Calculated properties

HSE06 gives CaZrNb2O8 (space group I-4m2) (+4.5% shear strain between [110] and [001]) a calculated band gap of 4.87 eV. r2SCAN predicts that Ru5Sc6 (space group Immm, #71) has a reflectance (450 nm) of 44 %, a reflectance (550 nm) of 44 %, a reflectance (633 nm) of 44 % and a reflectance (650 nm) of 46 %. r2SCAN predicts that RuSc4Zn3 (space group P4/mmm, #123) has an interband ε2 (0.5 eV) of 18, an interband ε2 (0.75 eV) of 7.1, an interband ε2 (1 eV) of 9.0, an interband ε2 (1.25 eV) of 16, an interband ε2 (1.5 eV) of 18 and an interband ε2 (2 eV) of 15. r2SCAN gives La2Zn3 (space group Cmcm, #63) a states at the Fermi level of 0.92 per eV per atom. r2SCAN gives Fe12N3Pd4 (space group Pmm2, #25) a density of 8.46 g/cm³, an energy above competing phases of 21 meV/atom, a cohesive energy of 4.68 eV/atom and a states at Fermi level of 0.53 per eV per atom. r2SCAN+D4 predicts that AlAsGaInP2 (space group Cm, #8) (remark: doubtful: it includes the strain energy of another functional's geometry) has an energy of mixing from Ga2AlP2As and In2AlP2As in the Cm structure of 10.15 meV/atom. r2SCAN gives SrB2O4 (space group Pbcn) (at 300 K) a frequency below which heat is carried in 100 nm grains (90%) of 788 cm-1. DD-RSH-CAM predicts that fluorine on the oxygen site in hafnium(IV) oxide (space group Pca21, #29) (Wyckoff site 4a, x = 0.13, y = 0.43, z = 0.36) (remark: further charges may be stable) has a transition level above valence band (+1/-1) of 6.22 eV and a transition level below conduction band (+1/-1) of 0.97 eV. r2SCAN+SOC gives holes in MgSc2HfO6 (space group R3) (remark: The holes are so heavy that they may hop rather than move in bands, which the calculation assumes) a Seebeck coefficient at 900 K (doping 1e+18 per cm³) of 910 μV/K, a Seebeck coefficient at 900 K (doping 1e+19 per cm³) of 712 μV/K, a Seebeck coefficient at 900 K (doping 1e+20 per cm³) of 513 μV/K and a Seebeck coefficient at 900 K (doping 1e+21 per cm³) of 314 μV/K. r2SCAN+rVV10 predicts that O8PdS2 (space group C2/m, #12) (calculated at 600 K) has a frequency below which heat is carried (90%) of 340 cm-1. HSE06 predicts that RbSe4TeTl (space group Cm, #8) has a calculated band gap of 1.41 eV. r2SCAN with HSE06 band edges predicts that indium on the cadmium site in AgAlCd2S4 (space group I-42m, #121) (remark: further charges may be stable) has a unpaired electrons (charge +1) of 0.00 and a unpaired electrons (charge 0) of 1. r2SCAN+rVV10 gives I41/amd Mo2N(001) on I4/m Ba2CaWO6(110) a shortest distance across of 2.08 Å and an interface dipole of 0.551 eV. GW (G0W0 from r2SCAN+U) gives Ca3CoIrO6 (space group C2/c, #15) a quasiparticle weight at valence top of 0.72 and a quasiparticle weight at conduction bottom of 0.72. r2SCAN+rVV10 gives Se6SiSn4 (space group Cc, #9) an energy above hull of 105 meV/atom, a cohesive energy of 3.55 eV/atom, a density of 4.88 g/cm³ and a formation energy with spin-orbit coupling of -0.372 eV/atom. r2SCAN gives GeMoO6Sn (space group P42nm, #102) (calculated at 300 K) a frequency below which heat is carried (50%) of 89 cm-1 and a frequency below which heat is carried (90%) of 228 cm-1. r2SCAN+U, with HSE06's ε∞ predicts that Ca2H6NiO6 (space group P21/c, #14) has a highest vibration at Γ, with the longitudinal shift of 3745 cm⁻¹ and a static birefringence of 1.22. r2SCAN+rVV10 predicts that cubic iron(110)/orthorhombic calcium zirconate (001), fit 2 has a shortest distance across of 2.03 Å and an interface dipole of 2.45 eV. PBEsol gives a neutral iridium antisite on the aluminum site in AlIrTa (space group P-62m, #189) (27 atoms/cell) a density of states within about 0.4 eV of the Fermi level of 0.434 states/eV per atom. r2SCAN+rVV10 shifted to the HSE06 gap gives BaZnSn2F8 (space group P-1) a refractive index at 589 nm (at 14° from b) of 1.74, a refractive index at 589 nm (at 25° from a) of 1.77 and a refractive index at 589 nm (at 7° from c) of 1.85. AM05 gives chromic sulphate (space group R-3, #148) (remark: in its own antiferromagnetic order) a net moment of 0.00 μB/atom. r2SCAN+U+rVV10 gives F12MnV2 (space group P21, #4) a barrier to sliding of 0.93 meV/Å² and a barrier to sliding, at the harder gap if there are two of 0.93 meV/Å². EAM (force field) gives Al12Ta3W (space group Immm, #71) (biaxial ε_∥ = +1%, (001) plane) a volume of 17.0 Å³/atom. GW (G0W0 from r2SCAN) predicts that potassium trivanadate (space group P21/m, #11) has a calculated band gap of 3.60 eV. As measured, it has a band gap of 1.91 eV (powder, diffuse reflectance). r2SCAN+rVV10 predicts that Sr4S3 (space group R-3m) has a wavelength (dip in reflectance) of 460 nm and a reflectance (dip in reflectance) of 8 %. phonons at Γ and the response to a field (r2SCAN+rVV10) predicts that GeSnTe2 (space group R3m, #160) (temperature: 300, bands: hse06, carriers: electrons, doping: 19) has a static permittivity, as AMSET was given it of 157.7 and a polar phonon's effective energy of 17 meV. r2SCAN gives PuRuSb (space group P-62m) a states at the Fermi level per eV per atom of its element (Pu 6d) of 0.19, a states at the Fermi level per eV per atom of its element (Pu 5f) of 1.66, a states at the Fermi level per eV per atom of its element (Ru 4d) of 0.41, a states at the Fermi level per eV per atom of its element (Sb 5s) of 0.007 and a states at the Fermi level per eV per atom of its element (Sb 5p) of 0.15. r2SCAN+rVV10 gives C11H8Cl4N3ORe (space group P-1, #2) an energy above hull of 297 meV/atom, a cohesive energy of 4.98 eV/atom, a density of 2.50 g/cm³ and a formation energy with spin-orbit coupling of -0.191 eV/atom. r2SCAN+U gives Ba3CoO6Sc (space group R-3c, #167) (calculated at 300 K) a lattice thermal conductivity of 7.5 W/(m K), an isotopically pure lattice thermal conductivity of 7.5 W/(m K), a lattice thermal conductivity in 100 nm grains of 5.2 W/(m K), a lattice thermal diffusivity of 3.3 mm²/s, an isochoric heat capacity of 2.30 MJ/(m³ K) and a heat capacity weighted anharmonic linewidth percent of frequency of 1.6. r2SCAN+rVV10 predicts that C12H11ClN4O (space group P-1, #2) has an energy of formation of -0.10 eV/atom. r2SCAN+rVV10 predicts that BiCaLi (space group Pnma, #62) (calculated at 300 K) has a lattice thermal conductivity within one 100 nm grain (a) of 2.2 W/(m K), a lattice thermal conductivity within one 100 nm grain (b) of 2.4 W/(m K) and a lattice thermal conductivity within one 100 nm grain (c) of 1.8 W/(m K). r2SCAN+rVV10 with HSE06 band edges predicts that the orthorhombic K2PtS2(011)/rhombohedral KLaO2(10-14) interface has a valence offset (film less substrate) of 1.15 eV and a conduction offset (film less substrate) of -1.57 eV.